Measured properties

compound, source, cell volume [Å³]
"DySi2Ru2 (I4/mmm, Z = 2, diffraction)", experimental, 160.4
"K3NaFeCl6 (R-3c, hexagonal axes, 66 atoms per cell, 10 K, diffraction)", experimental, 1682
"C8H10CdK2N2 (C2/c, 92 atoms per cell, 170 K, diffraction)", experimental, 1327
"CaF2 (Fm-3m, 12 atoms per cell, 298 K, diffraction)", experimental, 163.1
"Pb5(AsO4)3Cl (apatite, P63/m, Z = 2, powder, X-ray Guinier camera)", experimental, 678.8
"Li5ReO6 (C2/m, Z = 2, diffraction)", experimental, 208.8
"BPd3 (Pnma, Z = 4, diffraction)", experimental, 199.9
"RbTaGe3O9 (P-6c2, 28 atoms per cell, diffraction)", experimental, 434.3
"Bi2Pt (α cP12, Pa-3, Z = 4)", experimental, 299.4
"CeErS3 (Pnma, 60 atoms per cell, 193 K, diffraction)", experimental, 1383
"ReO3 (ReO3 type, Pm-3m, 4 atoms per cell)", experimental, 52.81
"SmRu2Ge2 (CeAl2Ga2 type, I4/mmm, Z = 2)", experimental, 178.8
"MnCr2O4 (Fd-3m, Z = 8, diffraction)", experimental, 600.6
"C3H8ON2F (P1, 60 atoms per cell, 293 K, diffraction)", experimental, 489.2
"Cs2Ta6PbCl18 (R-3, hexagonal axes, Z = 3, diffraction)", experimental, 2023
"Cs2(AuCl2)(AuI4) (tetragonal distorted perovskite, I4/mmm, 20 atoms per cell, powder X-ray diffraction)", experimental, 699.9